Simulation summary

crystal & space group & system & theory & result & expt. \\
\hline
Cu$_{3}$PSe$_{4}$ & P-43m, no. 215 & - & r2SCAN & coefficient of linear expansion at 300 K averaged over the three principal axes 11.62 ppm/K; Gruneisen gamma at 300 K 1.290; heat capacity C$_{p}$ at 300 K 192.40 J/(mol K); absolute entropy at 298.15 K 294.64 J/(mol K) & - \\
La$_{3}$Pt$_{2}$NiIn$_{3}$ & P-62m, no. 189 & - & PBEsol+DMFT & electronic specific heat coefficient C$_{el}$/T 21.429 mJ/(mol K²) & - \\
TlSn$_{2}$Br$_{6}$ & C2/m, no. 12 & - & r²SCAN+rVV10 & energy above the hull (EAH) 91 meV atom⁻¹; crystal binding energy relative to isolated atoms 2.79 eV/atom; DOS at E$_{F}$ 0.13 per eV per atom; unenhanced Sommerfeld coefficient γ 2.79 mJ/(mol K²); mass density 4.79 g/cc; SOC-corrected formation energy -0.748 eV/atom & - \\
Sr$_{4}$Ag$_{2}$Mn$_{3}$O$_{8}$Se$_{2}$ & I4/mmm, no. 139 & - & r2SCAN & energy above the hull (EAH) 36 meV atom⁻¹; crystal binding energy relative to isolated atoms 4.84 eV/atom; DOS at E$_{F}$ 0.16 per eV per atom; unenhanced Sommerfeld coefficient γ 7.4 mJ/(mol K²); mass density 6.04 g/cc & - \\
Zr5C3N2 & R-3m & - & r2SCAN & energy above the hull (EAH) 8 meV atom⁻¹; crystal binding energy relative to isolated atoms 7.52 eV/atom; DOS at E$_{F}$ 0.21 per eV per atom; unenhanced Sommerfeld coefficient γ 4.8 mJ/(mol K²); mass density 6.81 g/cc & - \\
CrRh$_{4}$AuGa$_{2}$ & P4/mmm, no. 123 & - & r2SCAN & energy above the hull (EAH) 57 meV atom⁻¹; crystal binding energy relative to isolated atoms 4.68 eV/atom; DOS at E$_{F}$ 0.36 per eV per atom; unenhanced Sommerfeld coefficient γ 6.80 mJ/(mol K²); mass density 11.78 g/cc; SOC-corrected formation energy -0.395 eV/atom & - \\
WNi$_{2}$ & Cmcm, no. 63 & - & PBEsol+DMFT & electronic specific heat coefficient C$_{el}$/T 3.354 mJ/(mol K²) & - \\
CoPt4 & I4/m & (110) surface, 12.9 Å film & PBEsol+DMFT & electronic specific heat coefficient C$_{el}$/T 72.20 mJ/(mol K²) & - \\
anti-bixbyite Be$_{3}$N$_{2}$ & - & - & a learned potential, harmonic, on a structure that the potential relaxed and DFT didn't & first phononic band gap edge ratio from a machine-learned interatomic potential (upper/lower, 1 when there is no gap) 1.03; zero-point energy from a machine-learned potential 120.0 meV atom⁻¹; harmonic lattice entropy at 298 K from ML force field phonons 31.0 J/(mol K) & standard entropy 8.2 cal/(mol K) (α, 298 K) \\
LaCo2Ni & R3m & - & r2SCAN & energy above the hull (EAH) 62 meV atom⁻¹; crystal binding energy relative to isolated atoms 4.58 eV/atom; DOS at E$_{F}$ 1.12 per eV per atom; unenhanced Sommerfeld coefficient γ 10.56 mJ/(mol K²); mass density 7.43 g/cc & - \\
In2Bi & Fmmm & - & r²SCAN+rVV10 & energy above the hull (EAH) 75 meV atom⁻¹; crystal binding energy relative to isolated atoms 2.56 eV/atom; DOS at E$_{F}$ 0.42 per eV per atom; unenhanced Sommerfeld coefficient γ 2.97 mJ/(mol K²); mass density 8.68 g/cc; SOC-corrected formation energy 0.052 eV/atom & In2Bi (P63/mmc): Sommerfeld coefficient 10.62 mJ/(mol K²) (at a low temperature, by relaxation calorimetry, on a polycrystal) \\
AgBiCu$_{2}$F$_{8}$ & I422, no. 97 & - & r2SCAN & constant-volume heat capacity at 50 K 73 J/(mol K); constant-volume heat capacity at 100 K 152 J/(mol K); constant-volume heat capacity at 200 K 233 J/(mol K); constant-volume heat capacity at 298 K 264 J/(mol K); constant-volume heat capacity at 600 K 289 J/(mol K); constant-volume heat capacity at 1000 K 295 J/(mol K) & - \\